Computed values

frankdicksonite (barium fluoride), using the r²SCAN-relaxed structure by r2SCAN with independent particles and G0W0's gap, where absorption reaches 1 per μm (remark: by direct transitions alone, 0.12 eV above the indirect gap) → calculated optical bandgap 10.57 eV; vs measured: band gap = 10.59 eV
LiBaF3 in Pm-3m, on the r2SCAN structure by r2SCAN with independent particles and G0W0's gap, where absorption reaches 1 per μm → calculated optical bandgap 11.71 eV; vs measured: optical gap = 10.08 eV (single crystal, VUV absorption edge)